According to DFT-LDA, CO2 (C2/c) (remark: doubtful) has a reciprocal of the direction-averaged inverse hole effective mass of 2.638 mₑ.

According to HSE, AgBiOSe (P4/nmm) has a calculated VBM–CBM gap of 1.13 eV. In the lab, it shows a band gap of 0.96 eV (powder, optical characterization).

According to r2SCAN+U, Ba2MnO4 (I4/mmm) (absolute temperature 600 K) has a Λ_median of heat-carrying phonons of 8.3 nm, a median v_g (heat carriers) of 2.8 km/s and a median τ of heat-carrying phonons of 2.5 ps.

At the r²SCAN level, FeNiAu2 (P4mm) shows a volume magnetization μ_0M of 0.78 T and a spin polarization P at the Fermi energy of -35 %.

At the rigid-ion Morse (force field) level, ZrGe2O6 (P-31m) shows a cell volume per atom of 10.4 Å³/atom.

At the r2SCAN+rVV10 with HSE06 band edges level, chlorine incorporated on the oxygen sublattice (Cl_O) in tetragonal SnO (at the allowed chemical potentials that minimize its formation energy) (remark: further charges may be stable) shows a formation energy at the VBM for charge state +1 of 2.21 eV and a formation energy at the VBM for charge state 0 of 2.48 eV.

According to PBEsol+D3(BJ), MgO2 (Pa-3) has a static ε_r of 6.4.

According to r2SCAN+rVV10, a neutral rhodium vacancy (V_Rh) in Ca4Rh (Cmce) (Rh-rich growth conditions) has a formation energy of 0.85 eV.